r²SCAN predicts that melt-quenched amorphous W0.71Zr0.29 (remark: a learned potential made the glass; some cells are partly ordered) has a states at Fermi level of 0.80 per eV per atom and a bare Sommerfeld coefficient of 2.3 ×10⁻⁴ k_B/K per atom.
r²SCAN predicts that tetragonal RbAgO in I4/mmm has an isochoric heat capacity (50 K) of 31.8 J/(mol K), an isochoric heat capacity (100 K) of 48.3 J/(mol K), an isochoric heat capacity (200 K) of 61.8 J/(mol K), an isochoric heat capacity (298 K) of 67.5 J/(mol K), an isochoric heat capacity (600 K) of 72.6 J/(mol K) and an isochoric heat capacity (1000 K) of 74.1 J/(mol K).
PBEsol+DMFT predicts that Ta2Nb4CN2 in C2 has an electronic heat capacity coefficient γ of 7.200 mJ/(mol K²).
r2SCAN+rVV10 gives tetragonal BaCoGe in P4/nmm an energy above hull of 137 meV/atom, a cohesive energy of 4.12 eV/atom, a states at Fermi level of 0.49 per eV per atom, an unenhanced Sommerfeld coefficient of 3.45 mJ/(mol K²) and a density of 5.36 g/cm³.
r2SCAN+U predicts that tetragonal Ta2VO6 in P42/mnm has an isochoric heat capacity (50 K) of 23.4 J/(mol K), an isochoric heat capacity (100 K) of 65.7 J/(mol K), an isochoric heat capacity (200 K) of 133.2 J/(mol K), an isochoric heat capacity (298 K) of 169.2 J/(mol K), an isochoric heat capacity (600 K) of 207.0 J/(mol K) and an isochoric heat capacity (1000 K) of 217.8 J/(mol K).
r2SCAN, harmonic, at constant volume predicts that trigonal RhTc2O6 in P-31m has a harmonic heat capacity at 298 K by r2SCAN of 158.4 J/(mol K).
r²SCAN predicts that Pt2Si in I4/mmm has a volume at 300 K of 15.58 Å³/atom, a density at 300 K of 14.86 g/cm³, a static bulk modulus of 224 GPa, a bulk modulus at 0 K of 222 GPa, a bulk modulus at 300 K of 219 GPa and a heat capacity at constant pressure at 300 K of 70.5 J/(mol K). Experiment gives it a volume of 15.49 Å³/atom (diffraction) and a density of 16.268 g/cm³ (X-ray).
r²SCAN predicts that tetragonal Hf2MnZn in P4/mmm has an energy above hull of 96 meV/atom, a cohesive energy of 4.47 eV/atom, a states at Fermi level of 0.73 per eV per atom, an unenhanced Sommerfeld coefficient of 6.88 mJ/(mol K²), a density of 11.11 g/cm³ and a formation energy with spin-orbit coupling of -0.117 eV/atom.
r²SCAN predicts that Ti4Ga3 in P63/m has an energy above hull of 130 meV/atom, a cohesive energy of 4.28 eV/atom, a states at Fermi level of 0.58 per eV per atom, an unenhanced Sommerfeld coefficient of 9.52 mJ/(mol K²) and a density of 5.95 g/cm³.
PBEsol+DMFT gives tetragonal TiAl4 in I4/m an electronic heat capacity coefficient γ of 9.550 mJ/(mol K²).
PBEsol+DMFT gives tetragonal Ir5CoNi2 in I4/mmm an electronic heat capacity coefficient γ of 47.936 mJ/(mol K²).
r2SCAN+rVV10 gives glassy Si0.61Ti0.25Al0.08Zr0.06O1.96 (remark: a learned potential made the glass) a vibrational entropy at 300 K of 1.85 k_B per atom and a zero-point energy of 94.2 meV/atom.
r²SCAN gives rhombohedral silicon dioxide (SiO2) in R-3 a vibrational entropy (50 K) of 3.9 J/(mol K), a vibrational entropy (100 K) of 11.4 J/(mol K), a vibrational entropy (200 K) of 28.2 J/(mol K), a vibrational entropy (298 K) of 43.5 J/(mol K), a vibrational entropy (600 K) of 81.0 J/(mol K) and a vibrational entropy (1000 K) of 114.9 J/(mol K). When SiO2 (low quartz (α), P3121) is measured, the standard entropy is 41.46 J/(mol K) (298 K).
r²SCAN gives Sr3Ir2Ge4 in C2/m an energy above hull of 58 meV/atom, a cohesive energy of 4.57 eV/atom, a states at Fermi level of 0.51 per eV per atom, an unenhanced Sommerfeld coefficient of 10.80 mJ/(mol K²), a density of 7.48 g/cm³ and a formation energy with spin-orbit coupling of -0.655 eV/atom.
PET-MAD, harmonic, on a structure that the potential relaxed and DFT didn't gives triclinic AlSnO2 in P1 a ratio of the lowest phonon gap's upper edge to its lower (1 if there is no gap) by a learned potential of 1, a zero-point energy by a learned potential of 70.1 meV per atom and a vibrational entropy at 298 K by a learned potential of 81.2 J/(mol K).
r²SCAN predicts that hexagonal Li2Ca has an energy above hull of 0.0 meV/atom, a cohesive energy of 1.77 eV/atom, a states at Fermi level of 0.65 per eV per atom, an unenhanced Sommerfeld coefficient of 4.56 mJ/(mol K²) and a density of 1.05 g/cm³.